With r²SCAN+rVV10, we obtain for trigonal GeS (germanium monosulfide) (No. 156) (remark: doubtful: it relaxed to a cell whose proportions differ from the given one's by over 8%) a theoretical minimum direct band gap of 2.085 eV. Experimentally, GeS (Pnma) has a smallest direct gap of 1.7 eV (single crystal, 20 K, photoreflectance).
With r²SCAN+rVV10, we obtain for amorphous C62H21Si17 at 2.788 g/cm³ (remark: a learned potential made the glass; the glass is under strong stress) a harmonic cV at 100 K of 0.144 J g⁻¹ K⁻¹, a harmonic cV at 150 K of 0.298 J g⁻¹ K⁻¹, a harmonic cV at 200 K of 0.459 J g⁻¹ K⁻¹, a harmonic cV at 250 K of 0.616 J g⁻¹ K⁻¹, a harmonic cV at room temperature of 0.764 J g⁻¹ K⁻¹ and a harmonic cV at 400 K of 1.02 J g⁻¹ K⁻¹.
Calculations on glassy 26.6Al₂O₃–53.2SrO–20.3SiO₂ (mol%) with a learned potential yield a density of 3.529 g/cm³, an atomic number density of 67.548 atoms/nm³ and a mean cationic coordination number of 5.207.
Calculations on tetragonal vanadium oxide (V₃O₄) (No. 141) with HSE06 yield a theoretical band gap Eg of 1.43 eV.
Calculations on cubic titanium rhodium arsenide (TiRhAs) (No. 216) with PBEsol yield a softest optical mode frequency at q = 0 (negative if unstable) of 220.6 cm⁻¹, an orientationally averaged electronic relative permittivity εr,∞ of 18.57, a directionally averaged lattice thermal conductivity κL at room temperature of 31.85 W/(m·K), a κl,avg (300 K, no isotope scattering) of 32.28 W/(m·K), a directionally averaged long-wavelength refractive index of 4.309 and a ne − no of 0.000.
With r²SCAN+rVV10, we obtain for monoclinic potassium magnesium uranium sulfide (K₂MgUS₄) (No. 10) a magnetic moment per atom of 0.25 μB/atom.
With r2SCAN, we obtain for the (110) surface of CaMgAuIn (C2/m) (12.4 Å film) an average nearest-neighbour interatomic distance of 2.796 Å, a separation of the film's two opposite outermost atomic planes of 11.13 Å and a shortest interatomic contact of 2.624 Å.
With r2SCAN, we obtain for a vacancy–Be defect pair (Vac_B–Be_B) in zinc-blende boron nitride (remark: Be_B–v_B can rearrange into a lower defect) an ε(0/-) − Ev of 0.54 eV and an ε(-/2-) − Ev of 2.16 eV.